What is the first ionization energy of europium? It is 547 kJ/mol. The first ionization energy of cesium is 376 kJ/mol. No has a first ionization energy of 639 kJ/mol. Tables give the first ionization energy of bismuth as 703 kJ/mol. Tables give the first ionization energy of iron as 762 kJ/mol. Silicon's first ionization energy is 787 kJ/mol. The first ionization energy of potassium is 419 kJ/mol. Tungsten's first ionization energy is 759 kJ/mol. The first ionization energy of hydrogen is 1312 kJ/mol. The measured first ionization energy of praseodymium is 528 kJ/mol.